Calculated properties

PBEsol predicts that Ti2NbWC3 (space group Cm) has a formation energy of -0.70 eV/atom.
r2SCAN predicts that perovskite BaUS₃ has a volume of 28.5 Å³/atom. Experimentally, it has a volume of 27.70 Å³/atom (100 K, diffraction).
r2SCAN+rVV10 gives α-V₂O₅ (at 300 K) a frequency below which heat is carried (50%) of 93 cm-1 and a frequency below which heat is carried (90%) of 358 cm-1.
r2SCAN gives the (112) surface of PtB (space group I4/mmm) (ending in B over 2 Pt) a tensile surface stress averaged over directions of 0.9 N/m.